Calculated properties

Task: estimate the PBE result for Mg$_{3}$Al$_{2}$N$_{4}$ (space group C2/c) (-1.5% axial strain in the [001] direction).
Answer: calculated direct band gap 2.720 eV

Q: What does PBE give for ScAlN$_{2}$ (space group P-4m2)?
A: The calculated direct band gap is 2.942 eV.

Q: What does HSE06@PBE give for calcium cyanamide (CaCN$_{2}$) (space group R-3m) (+4.5% uniaxial deformation along [0001], cell otherwise fixed)?
A: The calculated direct band gap is 5.468 eV.

In the lab, SrSe (Fm-3m) shows a smallest direct gap of 4.47 eV (NaCl structure, 2 K, at X).
Q: What does PBEsol give for rock-salt SrSe (space group Fm-3m)?
A: The calculated direct band gap is 2.621 eV.

Experimentally, unstrained SiC (3C, F-43m) has a smallest direct gap of 6.0 eV (298 K).
Task: estimate the PBEsol result for 2H-silicon carbide (+2.4% uniaxial deformation along [0001], cell otherwise fixed).
Answer: calculated direct band gap 3.987 eV

In experiments on InGaO3 (C2/m), the band gap is 3.3 eV (β-Ga2O3 type, approximate).
Task: estimate the PBE result for monoclinic InGaO3 (space group C2/m).
Answer: calculated direct band gap 1.682 eV

Task: estimate the PBEsol result for wolframite-type scandium tantalate.
Answer: calculated direct band gap 4.076 eV

Experiment gives CdSe (P63mc) a band gap of 1.7 eV (bulk).
Q: What does HSEsol give for wurtzite CdSe (space group P63mc)?
A: The calculated direct band gap is 1.417 eV.

Q: What does PBE give for rock-salt magnesium sulfide (space group Fm-3m) (+2% axial strain in the [001] direction)?
A: The calculated direct band gap is 3.667 eV.

Q: What does PBE+D3(BJ) give for Ge$_{5}$SiN$_{8}$ (space group F-43m) (+3% axial strain in the [111] direction)?
A: The calculated direct band gap is 1.796 eV.

Q: What does GW (G₀W₀@PBE) give for AlBNP (space group P3m1) (+1% axial strain in the [11-20] direction)?
A: The calculated direct band gap is 2.294 eV.

Task: estimate the LDA result for Janus SnSSe.
Answer: calculated direct band gap 0.990 eV

Experimentally, MgZnO2 (alloy, P63mc) has a band gap of 4.5 eV (film).
Q: What does PBE+D3(BJ) give for MgZnO$_{2}$ (space group R3m)?
A: The calculated direct band gap is 1.741 eV.

Task: estimate the HSE06@PBE result for AlBN$_{2}$ (space group P3m1).
Answer: calculated direct band gap 6.508 eV

As measured, unstrained SiO2 (P42/mnm) has an optical gap of 8.75 eV (single crystal, 290 K, optical absorption threshold).
Task: estimate the PBE+D4 result for low cristobalite (silica) (+1% axial strain in the [110] direction).
Answer: calculated direct band gap 5.404 eV

Q: What does PBE0@PBE give for a nanosheet of indium(I) iodide (InI) (space group Cmcm) (1-layer slab)?
A: The calculated direct band gap is 3.595 eV.

Experimentally, LiBaF3 (Pm-3m) at ambient pressure has a band gap of 9.8 eV.
Q: What does GW (G₀W₀@PBE) give for LiBaF3 (space group Pm-3m) (at 8 GPa)?
A: The calculated direct band gap is 9.963 eV.

Task: estimate the PBEsol result for GeSnO$_{4}$ (space group Cmmm) (+3% axial strain in the [010] direction).
Answer: calculated direct band gap 0.796 eV

In experiments on unstrained BAs (F-43m), the smallest direct gap is 4.12 eV (298 K, ellipsometry).
Q: What does GW (G₀W₀@PBE) give for zinc-blende boron arsenide ((001)-plane biaxial strain: -1.2%)?
A: The calculated direct band gap is 4.034 eV.

Q: What does HSEsol give for GaAlN$_{2}$ (space group P3m1)?
A: The calculated direct band gap is 4.073 eV.

Experimentally, Al0.5In0.5N (alloy, wurtzite, P63mc) has an optical gap of 2.56 eV (film, sputtered on sapphire, degenerate n-type 10^20-10^21 cm-3, Burstein-Moss shifted).
Q: What does HSE03 give for InAlN$_{2}$ (space group P3m1)?
A: The calculated direct band gap is 1.868 eV.

Q: What does PBE0@PBE give for SnWO$_{5}$ (space group Cm) (under 5 GPa)?
A: The calculated direct band gap is 4.817 eV.

Q: What does rSCAN give for CaAl$_{2}$Se$_{4}$ (space group I-4)?
A: The calculated direct band gap is 3.564 eV.

Q: What does r2SCAN give for lithium zinc phosphide (LiZnP) (space group F-43m)?
A: The calculated direct band gap is 2.157 eV.